Computed values

Q: What does PET-OMAD-S (machine-learned potential) give for Li7Mg (P-6m2)?
A: The polycrystalline transverse sound velocity is 2.193 km s⁻¹ and the Debye temperature from elastic wave velocities is 271.1 K.

Q: What does PET-OMAD-S (machine-learned potential) give for LaSnPb2 (P4/mmm)?
A: The polycrystalline transverse sound velocity is 1.075 km s⁻¹ and the Debye temperature from elastic wave velocities is 118.4 K.

Q: What does MACE-MPA-0 (machine-learned potential) give for SnSi2S3O3 (No. 1)?
A: The polycrystalline transverse sound velocity is 2.468 km s⁻¹ and the Debye temperature from elastic wave velocities is 305.1 K.

Task: estimate the MACE-MPA-0 (machine-learned potential) result for Sn2GeC3Si4 (No. 8) (remark: doubtful: it relaxed to a cell whose proportions differ from the given one's by over 8%).
Answer: polycrystalline transverse sound velocity 2.811 km s⁻¹ and Debye temperature from elastic wave velocities 371.0 K

In the lab, TiAl3 (I4/mmm) shows a Debye temperature of 681 K (single crystal, 295 K, from elastic constants, ultrasonic velocities).
Q: What does PBEsol give for TiAl3 (Cmmm)?
A: The polycrystalline transverse sound velocity is 4.200 km s⁻¹ and the Debye temperature from elastic wave velocities is 552.8 K.

Task: estimate the PET-OMAD-S (machine-learned potential) result for Mg2YB6 (No. 166).
Answer: polycrystalline transverse sound velocity 5.924 km s⁻¹ and Debye temperature from elastic wave velocities 889.9 K

Q: What does PBEsol give for AlGaP2 (No. 156) (-1% uniaxial strain along [0001])?
A: The polycrystalline transverse sound velocity is 3.818 km s⁻¹ and the Debye temperature from elastic wave velocities is 464.7 K.

Task: estimate the PET-OMAD-S (machine-learned potential) result for CdZn3S4 (No. 215).
Answer: polycrystalline transverse sound velocity 2.542 km s⁻¹ and Debye temperature from elastic wave velocities 309.7 K